PBEsol gives Nb<sub>6</sub>AgAu<sub>3</sub> (Amm2) a volume per atom of 17.2 Å3/atom.
r2SCAN gives ordered Cd<sub>0.4</sub>Zn<sub>0.6</sub>S<sub>0.6</sub>Se<sub>0.4</sub> (Imm2) (+3% biaxial strain parallel to (010)) a volume per atom of 23.9 Å3/atom.
r2SCAN gives CuAg2Zn4 (C2/m) a volume per atom of 15.1 Å3/atom.
PBEsol predicts that MgLaZnIn<sub>2</sub> (I4mm) has a volume per atom of 23.6 Å3/atom.
r2SCANh gives tetragonal potassium hyperoxide a volume per atom of 16.9 Å3/atom. In experiments on it, the volume is 18.16 Å³/atom (diffraction).
optB88-vdW predicts that lanthanum oxide bromide (P4/nmm) has a volume per atom of 21.5 Å3/atom. In the lab, it shows a volume of 21.31 Å³/atom (diffraction).
r2SCAN+rVV10 predicts that Ni<sub>2</sub>MoSe<sub>5</sub> (P3m1) has a volume per atom of 19.0 Å3/atom.
HSE06 gives (NH4)2K3Al4TaF22 (P1) a volume per atom of 12.1 Å3/atom.